DFT results

## Zr3Al2Si (Cmcm)
a learned potential, on a structure that the potential relaxed and DFT didn't results
V_MLIP (MLIP-relaxed geometry, not DFT-relaxed): 18.91 Å3/atom
energy of formation ΔEf from a machine-learned interatomic potential at the geometry optimized with that potential rather than DFT: -0.667 eV/atom
MLIP energy above competing phases (MLIP-relaxed structure, no DFT relaxation): 27 meV/atom

## ScGa (Cmcm)
a learned potential, on a structure that the potential relaxed and DFT didn't results
V_MLIP (MLIP-relaxed geometry, not DFT-relaxed): 19.85 Å3/atom
energy of formation ΔEf from a machine-learned interatomic potential at the geometry optimized with that potential rather than DFT: -0.632 eV/atom
MLIP energy above competing phases (MLIP-relaxed structure, no DFT relaxation): -13 meV/atom
experimental value: volume 19.98 Å³/atom (diffraction)